Simulation summary

Task: estimate the r²SCAN+D3(BJ) result for C14H4S12 [P-1, no. 2] (biaxially strained by +2.4% in the (010) plane).
Answer: distance from H to its farthest first-shell neighbor 1.084 Å and out-of-plane strain ε⊥ for the (010) orientation -1.248 %

Task: estimate the HSE06 result for HgMg3STe3 [Amm2, no. 38].
Answer: enthalpy of formation -0.88 eV per atom

Task: estimate the r2SCAN result for RbGa3P6O20 [C222_1, no. 20].
Answer: Rb 4p orbital occupancy per atom 6.0, centre of gravity of the occupied Rb 4p states with respect to the top of the valence band -7.89 eV, Ga 4s orbital occupancy per atom 0.5, centre of gravity of the occupied Ga 4s states with respect to the top of the valence band -7.60 eV, Ga 4p orbital occupancy per atom 0.8 and centre of gravity of the occupied Ga 4p states with respect to the top of the valence band -5.09 eV

Task: estimate the r2SCAN result for Mg6ZnGa2 [Immm, no. 71].
Answer: CIELAB lightness 76, redness (a*) -15, CIELAB b* (+ yellow, − blue) -20 and chroma C* 25

Task: estimate the r²SCAN+rVV10 result for beta-K2SO4-type dicesium zinc tetrachloride.
Answer: constant-volume specific heat (Cv, 298 K) 0.354 J/g·K

Task: estimate the r2SCAN result for löllingite (iron diarsenide) (absolute temperature 600 K).
Answer: third-order anharmonic force in classically sampled thermal configurations as a percent of the harmonic force 17, % of heat-carrying phonon scattering from 4ph processes 11 and Wigner coherence term as a percentage of total κL 1

Q: What does r²SCAN+U give for Na4CoO3 [Cc, no. 9]?
A: The Néel point is 5.7 K, the magnetic transition temperature from mean-field theory (MFT) is 17 K, the Weiss temperature is -5.6 K, the magnon bandwidth W is 4.4 meV, the maximum spin-wave velocity is 1.3 km s⁻¹ and the minimum magnon velocity v_min is 0.29 km s⁻¹.

Q: What does r²SCAN+rVV10 shifted to the HSE06 gap give for BaTb2S4 [Pnma, no. 62]?
A: The zero-frequency electronic refractive index is 2.35, the high-frequency dielectric constant ε∞ is 5.54, the n(589 nm) is 2.48, the long-wavelength birefringence is 0.050, the birefringence value (Δn) at λ = 589 nm is 0.064 and the direct absorption edge (α = 1 μm⁻¹) is 3.35 eV.

Q: What does r2SCAN give for SbAsO4 [P21/c]?
A: The Sb 5s orbital occupancy per atom is 1.7, the centre of gravity of the occupied Sb 5s states with respect to the top of the valence band is -5.83 eV, the Sb 5p orbital occupancy per atom is 1.3, the centre of gravity of the occupied Sb 5p states with respect to the top of the valence band is -4.30 eV, the As 4s orbital occupancy per atom is 0.5 and the centre of gravity of the occupied As 4s states with respect to the top of the valence band is -9.27 eV.

Q: What does r2SCAN give for Y3AsTe2 [P-3m1, no. 164] (biaxially strained by +0.75% in the (0001) plane)?
A: The density of states N(E) averaged over approximately EF ± 0.2 eV is 0.444 states/eV per atom, the strain energy is 1.033 meV/atom and the average in-plane stress (tensile positive) is 0.754 GPa.

Task: estimate the r2SCAN result for BaSrSe4Te2 [P-4, no. 81] (1/1 superlattice).
Answer: enthalpy of formation -1.19 eV per atom

Task: estimate the r2SCAN result for Cs4Mo5O15(P2O7) [C222_1, no. 20].
Answer: V/N 18.8 Å³ per atom
In experiments on it, the volume is 18.24 Å³/atom (296 K, diffraction).